According to WC, HfZrZn (P63/mmc) has an electronic density of states near the Fermi level (within about 0.2 eV) of 1.320 states/eV per atom.
At the r²SCAN+U+rVV10 shifted to the HSE06 gap level, Pb2VBr6 (R-3) shows a n_o(589 nm) of 2.26 and a refractive index along the c axis at 589 nm of 2.21.
At the AMSET without the carriers' screening of phonons (r²SCAN's bands fitted to HSE06's, with spin-orbit coupling) level, ScSeS (P-1) shows an AMSET-calculated hole mobility μ_h at 600 K of 18 cm² V⁻¹ s⁻¹, a peak thermoelectric power factor (PF) for holes calculated with AMSET at 600 K of 13.2 μW/(cm K²), a Seebeck coefficient calculated with AMSET at 600 K and a hole concentration of 10¹⁹ cm⁻³ of 413 μV K⁻¹, a peak p-type ZT at 600 K with an assumed lattice thermal conductivity of 0.56, a μ_h (AMSET, 600 K, second-best axis) of 13 cm² V⁻¹ s⁻¹ and a hole POP scattering rate at 600 K (undoped crystal) of 173.9 per ps.
At the r²SCAN+U level, Cs2CaMnF6 (Fm-3m) shows a formation energy per atom of -3.39 eV per atom.
According to r²SCAN+rVV10, SeIBr (Cm) has a valence-band hole effective mass at an angle of 17° to the reciprocal axis c* of 0.57 mₑ, an effective mass of holes in the b direction of 1.1 mₑ and a hole effective mass at 17° from the a axis of 13 mₑ.
According to r²SCAN+rVV10 with HSE06 band edges, a N substitutional on Te in B1 lead monotelluride has a transition level ε(0/-) measured from the VBM of 0.00 eV and a transition level ε(0/-) measured down from the CBM of 1.15 eV.
According to r²SCAN+U, PuVO3 (P21/c) has an E_above_hull of 0.0 meV per atom and a ρ_calc of 9.63 g cm⁻³. In the lab, PuVO3 (perovskite, Pnma) shows a density of 9.465 g/cm³ (from unit-cell volume).
According to r²SCAN+rVV10, tin dibromide (P63/m) has a phonon contribution to the Helmholtz free energy (T = 50 K) of 14 meV per atom, a phonon contribution to the Helmholtz free energy (T = 100 K) of 5 meV per atom, a phonon contribution to the Helmholtz free energy (T = 200 K) of -30 meV per atom, a phonon contribution to the Helmholtz free energy (T = 298 K) of -76 meV per atom, a phonon contribution to the Helmholtz free energy (T = 600 K) of -263 meV per atom and a phonon contribution to the Helmholtz free energy (T = 1000 K) of -570 meV per atom.
According to DD-RSH-CAM with spin-orbit coupling, Sn(SeO4)2 (C2/c) has a calculated difference between the lowest direct and fundamental band gaps (E_dir − E_g) in DD-RSH-CAM of 0.00 eV.
At the HSE06 with spin–orbit coupling level, holes in Bi12SnO20 (I23) shows a thermopower at 600 K for a doping level of 1e+18 cm⁻³ of 703 μV K⁻¹, a thermopower at 600 K for a doping level of 1e+19 cm⁻³ of 505 μV K⁻¹, a thermopower at 600 K for a doping level of 1e+20 cm⁻³ of 310 μV K⁻¹ and a thermopower at 600 K for a doping level of 1e+21 cm⁻³ of 141 μV K⁻¹.
At the r2SCAN level, Cd2SnSiP4 (I-4) shows a Raman shift Δν̃ of the most intense peak of 304 1/cm, an integrated intensity of the strongest Raman line as a percentage of the total of 37, an absolute Raman efficiency of the dominant peak of 2700 ×10⁻⁹ per cm per sr, a total Raman scattering efficiency of 7300 ×10⁻⁹ per cm per sr and an average electronic contribution to the dielectric constant of 10.09.
According to r2SCAN, Nd5O4(TeO3)2Cl3 (C2/m) (remark: 4f levels left out) has an E_above_hull of 0.0 meV per atom, a ρ_calc of 5.60 g cm⁻³ and a SOC-corrected formation energy of -2.830 eV per atom.
At the r2SCAN level, TbNiAl (P-62m) shows an absorptive part ε_2 of the interband dielectric function averaged from 800 to 2500 nm of 39.
According to r2SCAN, Nb6RhPd (Pm-3) has an interband ε_2 at 0.5 eV of 130, an interband ε_2 at 0.75 eV of 83, an interband ε_2 at 1 eV of 69, an interband ε_2 at 1.25 eV of 58, an interband ε_2 at 1.5 eV of 52 and an interband ε_2 at 2 eV of 36.
At the r²SCAN+rVV10 with HSE06 band edges level, AgAlSe2(110) covered by RbErO2(10-11), lattice match 2 (remark: 4f levels left out) shows a valence band offset of the film with respect to the substrate of -0.762 eV and a conduction band offset of the film with respect to the substrate of 2.01 eV.
According to PBEsol, WVGe2Si2 (Cm) has an electronic density of states near the Fermi level (within about 0.2 eV) of 0.351 states/eV per atom, a Voigt–Reuss–Hill shear modulus of 150.8 GPa, an isotropic Young's modulus in the Voigt–Reuss–Hill (VRH) scheme of 356.4 GPa, a free-carrier plasma energy averaged over all directions of 3.631 eV, a directionally averaged resistivity–mean free path product of 17.17 10⁻¹⁶ Ω m² and a VRH Poisson's ratio of 0.182.
According to r2SCAN, Sc8Ru2Al (Imm2) has an unscreened plasma frequency of 1.76 eV, a r.m.s. Fermi speed of 1.93 ×10⁵ m/s, a ρλ of 32.6 ×10⁻¹⁶ Ω m², a minimum plasma energy ħω_p of 1.26 eV, a highest plasma frequency ω_p in any direction of 2.07 eV and a resistivity × MFP along the best axis of 25.9 ×10⁻¹⁶ Ω m².
According to HSE06, CaSnWO6 (P-31c) has a calculated band gap of 4.12 eV.
According to PBEsol, Pd3InC (Pm-3m) has an electronic density of states near the Fermi level (within about 0.2 eV) of 0.374 states/eV per atom.
At the PBEsol, from the Fermi surface level, Pr2PdGa7 (P-4m2) shows a ⟨ω_p⟩ of 3.62 eV.
At the r2SCAN level, Ba3Sr3AgIn2 (P-62m) shows a net magnetic moment μ of 0.15 μB/atom.
At the r2SCAN level, MgGa2TiO6 (R3) shows a frequency of the strongest IR mode of 474 1/cm, an absolute infrared intensity of the most intense band of 2239 km/mol, a total infrared absorption intensity of 9624 km/mol and a highest longitudinal-optic (LO) polar mode frequency of 763 1/cm.
At the r²SCAN+U level, MnIn(BO3)2 (P-1) (at 600 K) shows a wavenumber below which vibrational modes carry 50% of the heat current of 87 1/cm and a wavenumber below which vibrational modes carry 90% of the heat current of 262 1/cm.
At the r2SCAN level, Th3P4-type La3Se4 shows an average volume per atom of 26.9 Å^3/atom. Experiment gives it a volume of 26.56 Å³/atom (diffraction).
At the r²SCAN+rVV10 with HSE06 band edges level, a native Al interstitial in K3Al2As3 (P21/m) shows a number of unpaired electrons in the +3 charge state of 0.00, a number of unpaired electrons in the +2 charge state of 1, a number of unpaired electrons in the +1 charge state of 0.00, a number of unpaired electrons in the 0 charge state of 1 and a number of unpaired electrons in the -1 charge state of 0.00.
According to r2SCAN, La6CoSn2 (Fm-3m) has a net magnetic moment μ of 0.00 μB/atom.
At the HSE06 with spin–orbit coupling level, electrons in AgRhF4 (P21/c) shows a thermopower at 300 K for a doping level of 1e+18 cm⁻³ of -655 μV K⁻¹, a thermopower at 300 K for a doping level of 1e+19 cm⁻³ of -457 μV K⁻¹, a thermopower at 300 K for a doping level of 1e+20 cm⁻³ of -261 μV K⁻¹ and a thermopower at 300 K for a doping level of 1e+21 cm⁻³ of -81 μV K⁻¹.
According to r2SCAN, Mg6PdO8 (Fm-3m) has a rigidity modulus of 107 GPa, a Young's modulus of 258 GPa, a Poisson ratio (ν) of 0.21, a ρ_calc of 4.22 g cm⁻³, a bulk modulus of 147 GPa and a universal anisotropy index A^U of 0.04.
According to r²SCAN+rVV10, Sb3Te (R-3m) has a N(E_F) with SOC of 0.55 per eV per atom.
According to r2SCAN, Ni7Ga (P-6m2) has an unscreened plasma frequency of 4.52 eV, a r.m.s. Fermi speed of 2.49 ×10⁵ m/s, a ρλ of 8.15 ×10⁻¹⁶ Ω m², a minimum plasma energy ħω_p of 4.23 eV, a highest plasma frequency ω_p in any direction of 5.05 eV and a resistivity × MFP along the best axis of 6.00 ×10⁻¹⁶ Ω m².
According to HSE06 with spin–orbit coupling, Al0.3125Ga0.6875P/ZnS on ZnS(110) has a valence band offset of the first layer with respect to the second layer of 1.055 eV, a calculated band gap of the first layer of 2.013 eV and a calculated band gap of the second layer of 3.388 eV.
At the r²SCAN+rVV10 level, C18H12N2NiS2 (P21/c) shows a C44 of 16.8 GPa, a C55 of 4.4 GPa, a C66 of 7.4 GPa, a C15 of -0.1 GPa, a C25 of -0.8 GPa and a C35 of -1.6 GPa.